* Ba3Hf2SnO9 [P4/mmm]: PBEsol electron effective mass 0.44 mₑ
* tetragonal Ir<sub>3</sub>Si [I4/mcm], compare: mixture: LDA theoretical LDA band gap 0.00 eV
* tetragonal BaFeH<sub>8</sub> [I-4m2]: HSE06 theoretical smallest direct gap 4.38 eV, density 3.63 g/cm3
* cubic AlP: PET-OMAD-S (machine-learned potential) bulk modulus 83 GPa; vs experiment: bulk modulus = 95 GPa
* trigonal HfSTe [P3m1], two-dimensional structure, thickness 1 layer: PBE+D3(BJ) cleavage energy 0.43 J/m²
* cubic Sr<sub>3</sub>Ir<sub>4</sub>Ga<sub>4</sub> [I-43m]: r2SCAN density 9.35 g/cm3, cohesive energy 4.74 eV/atom, N(E<sub>F</sub>) 0.50 per eV per atom
* rhombohedral Li<sub>2</sub>PdAg<sub>2</sub> [R-3m]: r2SCAN formation enthalpy -0.22 eV/atom
* C [Fd-3m], -1% biaxial strain in the (001) plane: PBEsol theoretical bandgap energy 3.90 eV; vs experiment: unstrained C (diamond, Fd-3m): band gap = 5.5 eV (bulk)
* monoclinic In<sub>3</sub>Se<sub>2</sub>S [Cm], two-dimensional structure, 2L: r2SCAN+D3(BJ) cleavage energy 0.26 J/m²
* cubic AgPb<sub>3</sub> [Pm-3m]: PET-OMAD-S (machine-learned potential) G<sub>VRH</sub> 7.81 GPa, VRH-averaged elastic modulus E 22.21 GPa, largest normal-mode wavenumber at the simulation cell's Brillouin-zone center 76.64 1/cm, Poisson's ratio (Voigt–Reuss–Hill average) 0.421, v<sub>L</sub> (polycrystal) 2.253 km/s, polycrystalline transverse sound velocity 0.831 km/s
* monoclinic NbS<sub>2</sub>Cl<sub>2</sub> [C2/m]: r2SCAN+rVV10 exfoliation energy normalised by in-plane area 15.0 meV/Å²
* rhombohedral InGaPAs [R3m]: PET-OMAD-S (machine-learned potential) formation enthalpy -0.26 eV/atom
* InOI [Pmmn]: r2SCAN+rVV10 electron effective mass 0.24 mₑ
* hexagonal B<sub>2</sub>NSb [P-6m2]: rev-vdW-DF2 formation enthalpy 1.59 eV/atom
* NaGaCl4 [I-4]: G0W0 from r2SCAN (with r2SCAN's spin-orbit coupling added) theoretical E<sub>g</sub>^dir (G0W0+SOC) 7.92 eV, theoretical G0W0+SOC direct–fundamental gap difference 0.14 eV
* rock-salt ZnO [Fm-3m]: r2SCAN density 6.96 g/cm3, formation energy ΔE<sub>cp</sub> relative to the most competing phases 103 meV per atom, cohesive energy 3.69 eV/atom; vs experiment: density = 6.91 g/cm³ (rock salt); ZnO (P63mc): cohesive energy = 174 kcal/mol
* trigonal Hf<sub>2</sub>N<sub>2</sub>S [P-3m1]: PBEsol (remark: doubtful) mean κ<sub>lat</sub> (T = 300 K) 13.06 W/(m K), lattice thermal conductivity perpendicular to the c axis at 300 K 15.44 W/(m K), lattice thermal conductivity (κ<sub>xx</sub> + κ<sub>yy</sub> + κ<sub>zz</sub>)/3 at 300 K with one isotope per element 13.23 W/(m K)
* CsO3Br [R3m]: r2SCAN average volume per atom 20.1 Å^3/atom
* monoclinic Fe<sub>3</sub>O<sub>4</sub> [C2/c]: r2SCAN+U net spin moment 0.86 Bohr magnetons per atom; vs experiment: Fe3O4 (inverse spinel, Fd-3m): saturation moment per atom = 0.581 μB (extrapolated to 0 K from magnetization above 120 K)
* orthorhombic CsKSr<sub>2</sub>Cl<sub>6</sub> [Immm]: r2SCAN net spin moment 0.00 Bohr magnetons per atom
* cubic BaPdGe [P2<sub>1</sub>3]: r2SCAN formation enthalpy -0.82 eV/atom
* monoclinic Cd<sub>3</sub>HgS<sub>4</sub> [Cm]: PBE (remark: doubtful: it includes the strain energy of another functional's geometry) formation energy referenced to the P63mc phases of CdS and HgS 2.007 meV per atom
* trigonal Ni<sub>2</sub>Ga<sub>3</sub> [P-3m1]: PBEsol unit-cell edge length a 4.009 angstrom, cell length c 4.849 angstrom, density 8.036 g/cm3, average nearest-neighbor distance ⟨d<sub>NN</sub>⟩ 2.415 angstrom; vs experiment: a = 4.06, c = 4.9 Å (D5_13 type)
* orthorhombic K<sub>2</sub>SrO<sub>2</sub> [Ibam]: r2SCAN electron effective mass 0.47 mₑ
* hexagonal SiSn [P-6m2], +2.25% equibiaxial strain in (0001): MS2 theoretical lowest direct band-gap energy E<sub>dir</sub> 0.293 eV
* orthorhombic Tb<sub>2</sub>Mg<sub>3</sub>Ni<sub>3</sub> [Cmmm]: PBEsol formation enthalpy -0.18 eV/atom
* CdZnSe2 [P-4m2]: PBEsol formation enthalpy -0.60 eV/atom
* hexagonal NbC [P6<sub>3</sub>/mmc]: r2SCAN average volume per atom 11.2 Å^3/atom; vs experiment: NbC (Fm-3m): volume = 11.16 Å³/atom (diffraction)
* tetragonal RbCu<sub>4</sub>S<sub>3</sub> [P4/mmm]: r2SCAN density 5.04 g/cm3, formation energy ΔE<sub>cp</sub> relative to the most competing phases 6 meV per atom, cohesive energy 3.67 eV/atom, N(E<sub>F</sub>) 0.47 per eV per atom; vs experiment: density = 4.975 g/cm³ (tetragonal, X-ray density)
* ZrMoNb2N4 [P-6m2]: r2SCAN bulk modulus 315 GPa
* tetragonal MnFeS<sub>2</sub> [I-42d]: r2SCAN density 3.62 g/cm3, cohesive energy 4.26 eV/atom
* rhombohedral ScAlCO [R-3m]: HSE06 theoretical bandgap energy 1.18 eV